CaScSi3O8(OH) (P-1, triclinic); G0W0 with the Bethe-Salpeter equation (from r²SCAN); computed G0W0+BSE optical gap 7.22 eV; lowest G₀W₀-BSE excitation energy at Q = 0 7.22 eV; computed E_b of the optical-gap exciton 1.72 eV
Ag2GeS3 (Cmc21, orthorhombic); G0W0 with the Wannier-Mott model (from r²SCAN) (remark: estimated for the indirect exciton, with the direct one at 1.75 eV, and with the binding by the Wannier-Mott model); computed G0W0+BSE optical gap 1.63 eV; vs experimental value: band gap 1.98 eV (optical absorption edge)